DFT results

Crystal & Space group & System & Theory & Remark & Result & measured \\
\hline
Ba2ScBiZr2O9 & Cmmm & - & MACE-MPA-0 (machine-learned potential) & - & volume per atom 14.9 Å³ per atom & - \\
BaCuAlSi$_{2}$ & No. 119 & - & DFT-HSE06 & without LO-TO splitting & highest phonon wavenumber at q = 0 (without LO–TO splitting) 369 cm-1 & - \\
C$_{16}$H$_{13}$Cl$_{2}$P & No. 2 & - & r2SCAN+rVV10 & - & energy above hull (E$_{hull}$) 199 meV atom⁻¹; cohesion energy 5.02 eV/atom; crystallographic density D$_{x}$ 1.45 g/cc & - \\
Sr4GaSi3 & Pmm2 & -1% uniaxial strain along [001] & DFT-r2SCAN & - & maximum distance from Ga to its first-shell neighbors 2.550 angstrom; mean transverse strain ε$_{trans}$ 0.194 % & - \\
Sn$_{3}$GeO$_{8}$ & No. 65 & (110) face & DFT-r2SCAN & - & specific surface energy 1.38 J m-2 & - \\
Ag$_{2}$VI$_{3}$O$_{11}$ & No. 61 & structure relaxed with r2SCAN+rVV10 & B3LYP & - & computed direct gap E$_{g}$^dir 2.38 eV & - \\
La$_{2}$Ag & No. 140 & - & DFT-r2SCAN & - & CIELAB lightness L* 87; color coordinate a* -5; CIELAB yellow-blue coordinate b* 6; C*$_{ab}$ 8 & - \\
Gd$_{3}$RuO$_{7}$ & No. 63 & (010) plane strained biaxially by -0.75% & PET-OMat-S (machine-learned potential) & - & volume per atom 13.3 Å³ per atom & unstrained Gd3RuO7 (Cmcm): volume = 13.11 Å³/atom (diffraction) \\
CsLuSeTe & No. 160 & - & MVS & doubtful & direction-averaged hole mass m$_{h}$ (harmonic mean) 0.474 m_e & - \\
B$_{2}$SbAs & No. 8 & uniaxial strain ∥ [100]: +3% & r2SCAN-L & - & conduction-band effective mass 0.30 m_e & - \\
Y4Ti3GeO14 & R-3m & - & DFT-r2SCAN & - & phonon free energy F$_{ph}$(50 K) 66 meV atom⁻¹; phonon free energy F$_{ph}$(100 K) 65 meV atom⁻¹; phonon free energy F$_{ph}$(200 K) 56 meV atom⁻¹; phonon free energy F$_{ph}$(298 K) 39 meV atom⁻¹; phonon free energy F$_{ph}$(600 K) -47 meV atom⁻¹; phonon free energy F$_{ph}$(1000 K) -216 meV atom⁻¹ & - \\
amorphous Si$_{68}$N$_{24}$O$_{8}$ (ρ = 2.502 g/cm³) & - & - & r2SCAN with HSE06's shift & a learned potential made the glass; this method failed a lab check: refractive index & index of refraction at 633 nm 3.371 & - \\
YMoF$_{6}$ & No. 148 & - & r2SCAN+U & - & ΔH$_{f}$ -3.60 eV/atom & - \\
VMo8 & I4/mmm & - & DFT-HSE06 & doubtful: it includes the strain energy of another functional's geometry & ΔH$_{f}$ -0.05 eV/atom & - \\
Y$_{2}$Pt$_{2}$Al & No. 71 & - & DFT-r2SCAN & - & reflectance trough wavelength 400 nm; reflectance at the dip 30 % & - \\
MgMoO$_{4}$ & No. 63 & - & DFT-PBEsol & doubtful & conduction-band effective mass 3.08 m_e & - \\
Gd$_{3}$(BO$_{3}$)S$_{3}$ & No. 2 & - & r2SCAN shifted to the HSE06 gap & - & computed offset of the absorption onset above the band gap 0.49 eV; photon energy hν at the 10 per micron onset of direct absorption 3.68 eV; coefficient of direct absorption for 589 nm light 0.00 per μm; maximum theoretical PV efficiency for a 0.5-micrometer-thick absorber (direct absorption only) 6.5 % & - \\
Co$_{4}$NiPtGa$_{6}$ & No. 139 & - & DFT-r2SCAN & - & volume per atom 12.2 Å³ per atom & - \\
Au(001) on RhSi(110) (FeSi structure) & - & - & r2SCAN+rVV10 & - & interfacial cleavage energy 2.51 J m-2; adhesion work (no more than twice the surface energy of the metal) 2.51 J m-2; interface spacing 1.68 angstrom & - \\
CrCo5Al4 & P4/mmm & - & DFT-r2SCAN & - & shortest Co–Al bond length 2.44 angstrom; shortest Cr–Co bond length 2.44 angstrom & - \\
LuV$_{2}$O$_{6}$ & No. 2 & - & r2SCAN+U & - & largest atomic magnetic moment 0.70 Bohr magnetons; μ$_{0M}$ 0.00 T & - \\
PbCuOSe & No. 139 & - & DFT-r2SCAN & - & ΔH$_{f}$ -0.70 eV/atom & - \\
CaSiO3 & Imma & - & DFT-r2SCAN & - & energy above hull (E$_{hull}$) 194 meV atom⁻¹; cohesion energy 6.14 eV/atom; crystallographic density D$_{x}$ 4.24 g/cc & CaSiO3 (wollastonite 1A, P-1): density = 2.9 g/cm³ (X-ray density) \\
PtP$_{4}$F$_{12}$ & No. 217 & - & r2SCAN+rVV10 & - & shortest P–F bond length 1.56 angstrom; shortest Pt–P bond length 2.22 angstrom & - \\